First-principles data

BaBi2 (space group Fd-3m)
functional: r2SCAN+SOC
formation energy: -0.6 eV/atom

Co2NZr4 (space group Fd-3m)
functional: DFT-r2SCAN
log moment slope with log volume: 2.60
hydrostatic bulk modulus: 153 GPa

1L-BiTeBr/1L-MoSSe
functional: r2SCAN+rVV10
binding energy: 12.7 meV/Å²
spacing: 3.46 Å
interface dipole: 0.0259 eV

spinel Ni3O4
functional: r2SCAN+U
unscreened plasma energy of free electrons: 2.87 eV
sunlight absorbed by an opaque piece: 65 %
daylight through a 10 nm film: 57 %
mean interband ε2 from 800 to 2500 nm: 4.8

Pd2Pt3Sb2 (space group C2/m)
functional: DFT-r2SCAN
computed band gap: 0.0 eV

YScPtAg (space group P4mm)
functional: DFT-r2SCAN
wavelength (dip in reflectance): 410 nm
reflectance (dip in reflectance): 24 %

SrCa2F6 (space group I4/mmm)
functional: DFT-r2SCAN
electrons per atom (filled shells, F 2p): 5.8
band centre from the valence band top (filled shells, F 2p): -1.03 eV

AcCo3F12Rb2 (space group R-3)
functional: r2SCAN+U
mean Bader basin volume (Rb): 27.1 Å³
mean Bader basin volume (Co): 8.4 Å³
mean Bader basin volume (Ac): 19.9 Å³
mean Bader basin volume (F): 14.8 Å³

Th2Ni17-type Fe17Yb2
functional: DFT-r2SCAN
nearest neighbours (Fe–Fe): 2.41 Å
nearest neighbours (Yb–Fe): 2.95 Å

MoN(11-20) [P63mc] on top of InGaO3(0001) [P63/mmc]
functional: r2SCAN+rVV10
shortest distance across: 2.04 Å
interface dipole: -0.12 eV

SiO2(10-10) [P3221] on top of HfO2(100) [P42/nmc]
functional: r2SCAN+rVV10
shortest distance across: 1.63 Å
interface dipole: 5.16 eV

delafossite CoO2Pd (space group R-3m), (10-10) biaxial strain, ε = +1.6%
functional: DFT-PBEsol
lowest optical phonon at the zone centre (negative if imaginary): 157.0 cm⁻¹

BaNaP (space group P-62m), holes
functional: HSE06 + spin-orbit coupling
highest power factor over relaxation time (with a coefficient of at least 100 microvolt per K, 300 K): 3.4 ×10¹⁰ W/(m K² s)

BaFeP (space group P4/nmm)
functional: r2SCAN + spin-orbit coupling
magnetic anisotropy constant: 0.34 MJ/m³
magnetic anisotropy energy: 0.16 meV per magnetic atom

In3Sc2Se6Tm (space group C2/m)
functional: r2SCAN+rVV10
electron density of states mass: 2.8 m_e
effective density of conduction states at 300 K: 1.2e+20 per cm³
distance to the next conduction band: 0.01 eV
hole mass: 0.22 m_e
hole density of states mass: 0.26 m_e
effective density of valence states at 300 K: 3.4e+18 per cm³

HfIn3Ir2Zr2 (space group Amm2)
functional: DFT-r2SCAN
field gradient's asymmetry (Hf): 0.28
field gradient Vzz (Zr): 10.6 ×10²¹ V/m²
field gradient's asymmetry (Zr): 0.28

MgO3Si orthopyroxene, +4.5% [010]/[001] shear strain
functional: DFT-HSE06
computed smallest direct gap: 6.680 eV
observed: unstrained MgO3Si (enstatite, Pbca): band gap = 8.8 eV (300 K, normal-incidence specular reflectance)

LiBaAs (space group P-6m2), K on Ba's site, in the growth that favours it most
functional: r2SCAN+rVV10 with HSE06 band edges
formation energy with Fermi level in mid gap: 0.61 eV

AlHf2W (space group P4/mmm)
functional: DFT-r2SCAN
absorption of a small sphere in water (400 to 700 nm): 9.0 μm²/μm³
absorption of a small sphere in water (700 to 1350 nm): 5.0 μm²/μm³

CaCrLaO6Ta (space group Pc)
functional: r2SCAN+U
elastic constant (C11): 256 GPa
elastic constant (C12): 123 GPa
elastic constant (C13): 98.7 GPa
elastic constant (C22): 257 GPa
elastic constant (C23): 86.1 GPa
elastic constant (C33): 128 GPa

MgCr2Pt9 (space group Cmmm)
functional: DFT-r2SCAN
magnetic moment: 0.0 μB/atom

O4SSr (space group I41/amd)
functional: PET-OMAD-S (machine-learned potential)
remark: without LO-TO splitting
highest zone-center phonon: 1103 cm-1
observed: O4SSr (Pnma): highest zone-centre phonon = 1190 cm⁻¹ (295 K, Raman spectroscopy)

Co4HfPd (space group F-43m)
functional: DFT-r2SCAN
absorption of a small sphere in water (400 to 700 nm): 15 μm²/μm³
absorption of a small sphere in water (700 to 1350 nm): 3.4 μm²/μm³

AsCoFe (space group P-62m)
functional: DFT-r2SCAN
shear modulus: 74.1 GPa
Young's modulus: 193 GPa
Poisson ratio: 0.30
density: 8.43 g/cm³
hydrostatic bulk modulus: 161 GPa
universal anisotropy index: 0.00